DFT results

When WVTa6 (No. 65) is calculated with r2SCAN, the mean atoms-in-molecules (AIM) basin volume for Ta is 17.5 Å3, the mean atoms-in-molecules (AIM) basin volume for V is 12.7 Å3 and the mean atoms-in-molecules (AIM) basin volume for W is 20.9 Å3.
When BaY2In2 (P4/mbm) is calculated with r2SCAN, the ωp is 2.83 eV, the square root of the mean-square Fermi velocity is 3.64 ×10⁵ m/s, the bulk resistivity × electron mean free path is 24.8 ×10⁻¹⁶ Ω m², the lowest plasma frequency ωp is 2.03 eV, the maximum plasma frequency is 3.96 eV and the ρλ product along the best axis is 14.3 ×10⁻¹⁶ Ω m².
When Ag2CsCl3 (No. 71) (constrained to the RbAg2Cl3 lattice) is calculated with r2SCAN, the frequency of the lowest Γ-point optical mode (negative values denote imaginary frequencies) is 32.67 1/cm, the mean clamped-ion dielectric constant is 3.474 and the n_avg (long-wavelength limit, mean over directions) is 1.864.
When the (112) face of Cu2La4O (No. 139) is calculated with r2SCAN, the specific surface energy is 0.87 J/m².
When W3Nb2Ta (No. 123) is calculated with TPSS, the volume is 16.8 Å^3/atom.
We ran DD-RSH-CAM on the Li(Sr) defect in Sr2B5O9(OH)·H2O (No. 1) (at (0.0, 0.81, 0.48), Wyckoff 1a) (remark: further charges may be stable) and found that its E(0/-1) - E_VBM is 3.28 eV and its E_CBM - E(0/-1) is 6.25 eV.
We ran r2SCAN+rVV10 on Sr3Pt2Sb3 (Cmcm) and found that its imaginary part of the dielectric constant due to interband transitions at 0.5 eV is 20, its imaginary part of the dielectric constant due to interband transitions at 0.75 eV is 16, its imaginary part of the dielectric constant due to interband transitions at 1 eV is 13, its imaginary part of the dielectric constant due to interband transitions at 1.25 eV is 12, its imaginary part of the dielectric constant due to interband transitions at 1.5 eV is 11 and its imaginary part of the dielectric constant due to interband transitions at 2 eV is 13.
We ran HSE06 on Ru3PuBa4O12 (No. 166) and found that its computed bandgap is 0.92 eV.
We ran r2SCAN+rVV10 with HSE06 band edges on a Ti (0001) [P63/mmc]/NaI (100) [Fm-3m] Schottky contact, fit 2 (remark: this method failed a lab check: a barrier's change between two metals on one substrate) and found that its n-type Schottky barrier is 0.707 eV and its p-type Schottky barrier is 3.76 eV.
We ran HSE06 on hexagonal delafossite FeAgO2 and found that its computed minimum direct energy gap is 2.58 eV. Experimentally, FeAgO2 (3-layer polytype, R-3m) has an optical gap of 1.82 eV (powder, diffuse reflectance).
When ErPS (Pnma) is calculated with r2SCAN, the dimensionless Fröhlich coupling strength for electrons is 0.490, the Eb (electron polaron) is 14 meV, the dimensionless Fröhlich hole–phonon coupling constant is 0.527, the polaron binding energy Ep (holes) is 15 meV, the m* (hole polaron) is 0.38 m0 and the mean polar LO phonon energy is 28 meV.
When TiSc2FeO6 (No. 1) is calculated with r2SCAN+U, the E(VB) − E(VB−1) in the spin channel of the valence-band maximum is 1.05 eV.
We ran r2SCAN+rVV10 on MoInS2 (No. 194) and found that its imaginary part of the dielectric constant due to interband transitions at 0.5 eV is 14, its imaginary part of the dielectric constant due to interband transitions at 0.75 eV is 19, its imaginary part of the dielectric constant due to interband transitions at 1 eV is 16, its imaginary part of the dielectric constant due to interband transitions at 1.25 eV is 6.5, its imaginary part of the dielectric constant due to interband transitions at 1.5 eV is 4.2 and its imaginary part of the dielectric constant due to interband transitions at 2 eV is 7.2.
When SrLa2AlO (P4/mmm) is calculated with r2SCAN+rVV10, the shortest La–O distance is 2.52 angstrom, the shortest Sr–O distance is 2.53 angstrom and the shortest Sr–Al distance is 3.57 angstrom.
When CaCu5-type Cu5Eu is calculated with r2SCAN, the reflectance at a wavelength of 450 nm is 55 %, the reflectance at a wavelength of 550 nm is 60 %, the reflectance at a wavelength of 633 nm is 65 % and the reflectance at a wavelength of 650 nm is 67 %.
When Sn4Pb4S4TeSe3 (No. 8) is calculated with LDA (remark: doubtful: the gap is so narrow that the bands may be crossed or inverted), the computed bandgap is 0.13 eV.
We ran HSE06+BSE on NaClF (No. 139) and found that its lowest direct exciton binding energy is 3.034 eV.
We ran r2SCAN on In2Si (No. 12) (non-spin-polarized) and found that its E_form is 0.01 eV/atom.
When electrons in CaAuAs (P63/mmc) is calculated with r2SCAN+SOC (remark: The undoped crystal's own electrons and holes change the coefficient by 10 μV/K or more up to 10²⁰ per cm³ at 300 K, up to 10²⁰ at 600 K and up to 10²⁰ at 900 K, and the second set's often at heavier doping and lower temperature too. Those values, of which some even have their sign reversed, hang on the overlap, and on giving electrons and holes the same relaxation time. r2SCAN can close a real gap), the thermoelectric power at room temperature and a carrier density of 1e+18 cm⁻³ is 29 uV/K, the thermoelectric power at room temperature and a carrier density of 1e+19 cm⁻³ is 28 uV/K, the thermoelectric power at room temperature and a carrier density of 1e+20 cm⁻³ is -29 uV/K and the thermoelectric power at room temperature and a carrier density of 1e+21 cm⁻³ is -31 uV/K.
We ran r2SCAN on Ca2Zn2Sn (Immm) and found that its occupation n_3d per Zn atom is 10, its zinc 3d band centre (filled states only, Fermi level at zero) is -7.61 eV, its occupation n_5s per Sn atom is 1.7, its tin 5s band centre (filled states only, Fermi level at zero) is -7.66 eV, its occupation n_5p per Sn atom is 4.2 and its tin 5p band centre (filled states only, Fermi level at zero) is -2.53 eV.
When Sn3Se2S2 (C2/m) (at 300 K) is calculated with r2SCAN+rVV10, the phonon frequency below which 50% of the heat is carried for a grain size of 100 nm is 45 1/cm and the phonon frequency below which 90% of the heat is carried for a grain size of 100 nm is 145 1/cm.
When C15 ZrV2 (Fd-3m) is calculated with r2SCAN (remark: the magnetic order is undecided), the total magnetic moment per atom is 0.00 μB per atom.
We ran r2SCAN on the W 4f core level of WMoS4 (Amm2) (reference: tungsten, in space group 229) and found that its binding energy relative to the valence band maximum is 32.23 eV, its BE shift is 0.83 eV, its core-level shift in the initial-state approximation is 0.57 eV and its relaxation contribution to the binding energy shift is 0.27 eV.
When La14Na2Ge7Te8 (No. 166) is calculated with r2SCAN, the mass per unit volume is 5.75 g/cm^3, the decomposition energy (negative if stable) is 17 meV per atom, the cohesive energy is 4.75 eV/atom and the DOS(EF) is 0.05 per eV per atom.
We ran r2SCAN on RuNb2Ta (No. 123) and found that its unsigned quadrupole coupling constant (QCC) of Nb is 7.93 MHz, its highest NQR transition frequency for Nb is 1.25 MHz, its Vzz at the Ru nucleus is 8.23 ×10²¹ V/m², its asymmetry parameter of the electric field gradient at Ru is 0.00, its unsigned quadrupole coupling constant (QCC) of Ru is 91.6 MHz and its highest NQR transition frequency for Ru is 27.5 MHz.
When NiIr2InB (P4/mmm) is calculated with r2SCAN, the reflectance at a wavelength of 450 nm is 45 %, the reflectance at a wavelength of 550 nm is 51 %, the reflectance at a wavelength of 633 nm is 50 % and the reflectance at a wavelength of 650 nm is 51 %.
When MnCaCsCl6 (No. 5) is calculated with r2SCAN+U+rVV10, the Vzz at the Cs nucleus is -6.03 ×10²¹ V/m², the asymmetry parameter of the electric field gradient at Cs is 0.16, the unsigned quadrupole coupling constant (QCC) of Cs is 0.500 MHz, the highest NQR transition frequency for Cs is 0.107 MHz, the Vzz at the Ca nucleus is -1.85 ×10²¹ V/m² and the asymmetry parameter of the electric field gradient at Ca is 0.68.
When As2Se5 (No. 43) is calculated with r2SCAN and r2SCAN+rVV10, the largest electro-optic tensor element rij is 5.46 pm/V, the max. electro-optic FOM (n³r) is 91.1 pm/V and the largest n³r divided by the dielectric constant along the field is 11.6 pm/V.
When Bi11La13O24Se12 (No. 38) is calculated with r2SCAN with the gap of HSE06, with independent particles, the k (film, λ = 633 nm) is 0.00 and the 633 nm refractive index (RI) of the film is 2.75.
When In3AlSbAs3 (Pmm2) is calculated with LDA, the B0 is 58 GPa.
We ran r2SCAN on AlCoLa3S7 (No. 173) (non-spin-polarized) and found that its lattice parameter a is 10.09 angstrom, its c is 6.095 angstrom, its mass per unit volume is 4.496 g/cm^3 and its mean NN distance is 2.444 angstrom.
We ran MACE-MPA-0 (machine-learned potential) on Au3Mn2 (No. 139) (biaxially strained by +1% in the (001) plane) and found that its volume is 17.2 Å^3/atom.